Simulation summary

r2SCAN gives the yttrium silver fluoride YAgF₄ (#123) a static permittivity of 8.7.
r2SCAN+D3(BJ) gives LiC₂S₂ (#12) a static permittivity of 8.6.
r2SCANh gives ZnGeAsP (#9) a static permittivity of 12.4.
r2SCAN0 predicts that YVO4 (I41/amd) has a static permittivity of 10.6. Experiment gives it a static permittivity of 9.9 (polycrystal, microwave dielectric measurement).
PBEsol gives Mg2CdZnTe4 (P-4m2) a static permittivity of 9.7.
PBEsol gives the strontium calcium oxide SrCa₂O₃ (#164) (pressure: 12 GPa) a static permittivity of 13.5.
PBEsol predicts that Fr2NbOF5 (I4mm) (-1.5% uniaxial strain along [100]) has a static permittivity of 7.6.
r2SCAN predicts that In₂ZnGeN₄ (#121) has a static permittivity of 12.4.
r2SCAN+U and HSE06 predicts that brownmillerite-type GaMnSr₂O₅ has a static permittivity of 14.2.
r2SCAN gives Be₂Sr₈GeSi₅B₄O₂₈ (#1) a static permittivity of 7.9.
PBEsol predicts that TlLi₂AsI₆ (#148) has a static permittivity of 17.4.
r2SCAN gives BaTm2ZnO5 (Pnma) a static permittivity of 18.1. Measurements on it find a static permittivity of 16.1 (at 9.9 GHz).
HSE06 gives α-TeO2 (P41212) a static permittivity of 19.3. In experiments on TeO2 (P41212), the static permittivity is 23.4 (single crystal, 298 K).
r2SCAN gives the gallium aluminum oxide Ga₂Al₄O₉ (#165) a static permittivity of 11.3.
r2SCAN+U and HSE06 gives CrBF₅ (#15) a static permittivity of 3.7.
r2SCAN predicts that RbSbB2O6 (Cc) has a static permittivity of 6.8.